Crystal  Symmetry  Case  experiment  Functional  Remark  Result
Na2InRhCl6  R3  -  -  PET-OMat-S+D3(BJ) (machine-learned potential)  -  softest optical mode frequency at q = 0 (negative if unstable) 67.27 1/cm
MnNi3Ga  C2/c  -  -  DFT (r2SCAN)  metallic, and in good metals electrons carry most of the heat  bulk/shear modulus ratio 2.88; longitudinal elastic wave velocity (v_l) 5.44 km s⁻¹; v_t 2.65 km s⁻¹; Debye-averaged speed of sound 2.98 km s⁻¹; Debye characteristic temperature 392 K; κ_min 1.2 W/(m·K)
In2Al3P4Sb (010) surface  Cm  8.2-Å-thick slab  -  mBEEF  doubtful: it includes the strain energy of another functional's geometry  E_surf 0.69 J/m2
C15 TiCo2  -  +1% equibiaxial strain in (110)  -  PET-MAD-S 1.6 (machine-learned potential)  -  softest optical mode frequency at q = 0 (negative if unstable) 29.94 1/cm
C18H13N3O3  P-1  -  -  DFT (r2SCAN)  -  electronic band gap at the r2SCAN level without SOC 1.23 eV
SrCu4Ge3  P4/mmm  on the lattice of SrAg4Ge3  -  rev-vdW-DF2  -  calculated band gap 0.00 eV
Mn3CrS6  R-3  T = 600 K  -  DFT (r2SCAN)  metallic, and in good metals electrons carry most of the heat; the lattice part leaves out scattering by electrons, so may be too high  κ_ph 1.4 W/(m·K); lattice thermal conductivity κ_pure of isotopically pure material 1.4 W/(m·K); κ_lat (grain size 100 nm) 1.2 W/(m·K); lattice thermal diffusivity 0.62 mm²/s; constant-volume volumetric heat capacity ρc_v 2.22 MJ/(m³ K); heat-capacity-weighted mean anharmonic linewidth relative to frequency (%) 7.3
Ca4YIn5  P4/mmm  -  -  DFT (r2SCAN)  -  absorption cross section per unit volume of a small sphere in water from 400 to 700 nm 19 μm²/μm³; absorption cross section per unit volume of a small sphere in water from 700 to 1350 nm 6.7 μm²/μm³
Sc6C2OS3  C2/m  -  -  DFT (r2SCAN)  -  elastic shear modulus 95.9 GPa; Young's modulus (Y) 232 GPa; Poisson's ratio 0.21; crystal density 3.79 g cm⁻³; bulk modulus −V(∂P/∂V) 134 GPa; universal elastic anisotropy (A_U) 0.06
MoCl6  P-31m  0.5 GPa  -  HSE06+D3  -  calculated minimum direct energy gap 1.978 eV; hole conductivity effective mass (directional harmonic mean) 2.025 m₀
K2NpGeTe4  P2/m  -  -  r²SCAN+rVV10 shifted to the HSE06 gap  -  calculated absorption edge offset above E_g 0.09 eV; photon energy at which the direct absorption coefficient reaches 10 μm⁻¹ 2.14 eV; absorption coefficient at 589 nm from direct transitions 9.0 per μm; ideal solar conversion efficiency of a 0.5 micron thick PV cell without phonon-assisted absorption 27.5 %
ScPaVO6  C2  -  -  DFT (r2SCAN)  -  depth of the opposite-spin VBM below the overall VBM 1.62 eV; opposite-spin conduction band edge above the CBM 0.58 eV
Ge3I4Br2  Fdd2  -  -  hybrid DFT (HSE06)  -  calculated band gap 2.74 eV
AgCu  Pm-3m  fixed PdCu cell  -  hybrid DFT (HSE06)  -  DOS near E_F (about ±0.2 eV) 0.227 states/eV per atom
Ba3P2O (010) surface  Pbam  Ba-terminated, with O beneath  -  r²SCAN+rVV10  The ionisation energy lies outside the usual range, so it may be wrong  offset of the empty surface band minimum below the bulk CBM 0.53 eV; mean tensile surface stress (τ_11 + τ_22)/2 1.0 N/m
Cs2Pb3HgBr8  R3m  -  -  r²SCAN+rVV10  -  calculated band gap 2.77 eV
LiSbTe3O12  P2  -  -  DFT (r2SCAN)  -  energy above the convex hull 17 meV per atom; cohesive energy 3.84 eV atom⁻¹; crystal density 5.57 g cm⁻³; formation energy E_f calculated with spin–orbit coupling (SOC) -1.173 eV atom⁻¹
LaPt4GaAl2  R-3m  -  -  DFT (r2SCAN)  -  ω_p 4.70 eV; Fermi-surface rms average of v_F 7.90 ×10⁵ m/s; electrical resistivity times electron MFP 18.7 ×10⁻¹⁶ Ω m²; lowest plasma frequency ω_p 2.68 eV; ħω_p (max) 5.43 eV; product of resistivity and electron mean free path along the most favourable axis 14.1 ×10⁻¹⁶ Ω m²
La2Ag2O2SeS  P4mm  electron transport  -  r²SCAN + spin-orbit coupling  -  Seebeck coefficient S at T = 900 K and doping concentration 1e+18 cm⁻³ -509 μV/K; Seebeck coefficient S at T = 900 K and doping concentration 1e+19 cm⁻³ -314 μV/K; Seebeck coefficient S at T = 900 K and doping concentration 1e+20 cm⁻³ -139 μV/K
Ba2BiO3F  P4/nmm  -  -  DFT (PBEsol)  -  calculated band gap 1.00 eV
ordered AlSb0.5As0.5  I-42d  arsenic-on-aluminum antisite defect  -  r²SCAN+rVV10 with HSE06 band edges  -  0–0 transition energy for electron capture starting from charge state +1 1.09 eV; relaxation energy for electron capture in charge state +1 0.15 eV; average phonon energy for electron capture in charge state +1 29 meV; lower bound on the HR factor for electron capture at charge +1 5.2; classical electron capture barrier for charge state +1 1.46 eV; luminescence band maximum for radiative capture of an electron by the defect with charge +1 0.94 eV
Gd2B3C2  Cmmm  uniaxial strain ∥ [001]: +1.5%, transverse dimensions constant  -  r²SCAN-L  -  DOS near E_F (about ±0.2 eV) 0.303 states/eV per atom; degree of spin polarisation around E_F 0.55 %; largest atomic spin magnetic moment 6.782 Bohr magnetons
BaPdP  P-6m2  -  -  DFT (PBEsol)  -  softest optical mode frequency at q = 0 (negative if unstable) 98.04 1/cm; ab-plane electron-phonon resistivity at 300 K 21.66 μΩ·cm; c-axis resistivity due to electron-phonon scattering at 300 K 473.1 μΩ·cm; electron-phonon coupling strength λ 0.526; conduction-electron mean free path at 300 K 5.423 nm
L12 uranium trialuminide  -  -  -  DFT (r2SCAN)  -  bulk modulus 88 GPa
La4SnAs2S  P2/m  -  -  r²SCAN+rVV10  -  elastic shear modulus 37.5 GPa; Young's modulus (Y) 94.6 GPa; Poisson's ratio 0.26; crystal density 5.94 g cm⁻³; bulk modulus −V(∂P/∂V) 66.0 GPa; universal elastic anisotropy (A_U) 1.2
Cu2AuGeS4  I-42m  -  -  DFT (r2SCAN)  -  elastic stiffness C11 104 GPa; elastic stiffness C12 75.9 GPa; elastic stiffness C13 72.2 GPa; elastic stiffness C33 101 GPa; elastic stiffness C44 33.7 GPa; elastic stiffness C66 44.4 GPa
LaRuRh2Ga4  R-3m  -  -  DFT (r2SCAN)  -  worst-axis resistivity scaling figure of merit ρ_0 × λ 66.1 ×10⁻¹⁶ Ω m²
C3H12Ag2Br2N6S3  P2/c  -  -  r²SCAN+rVV10  -  Bader volume averaged over Ag sites 20.7 Å³; Bader volume averaged over C sites 6.6 Å³; Bader volume averaged over N sites 15.7 Å³; Bader volume averaged over H sites 3.2 Å³; Bader volume averaged over S sites 25.6 Å³; Bader volume averaged over Br sites 38.6 Å³
BaFe2As2  I4/mmm  -  bulk modulus = 65.7 GPa (tetragonal ThCr2Si2-type, 300 K, high-pressure synchrotron powder XRD)  DFT (r2SCAN)  -  bulk modulus 60 GPa
Li7Ag2Ta15O44  R3  -  -  DFT (r2SCAN)  -  crystal density 7.52 g cm⁻³; formation energy with respect to competing phases 70 meV per atom; cohesive energy 6.58 eV atom⁻¹
SmZn5  P6/mmm  -  -  DFT (r2SCAN)  -  absorption cross section per unit volume of a small sphere in water from 400 to 700 nm 11 μm²/μm³; absorption cross section per unit volume of a small sphere in water from 700 to 1350 nm 5.7 μm²/μm³
TiSnS2  P63/mmc  -  -  DFT (r2SCAN)  -  worst-axis resistivity scaling figure of merit ρ_0 × λ 68.0 ×10⁻¹⁶ Ω m²; spin polarisation of the current -8 %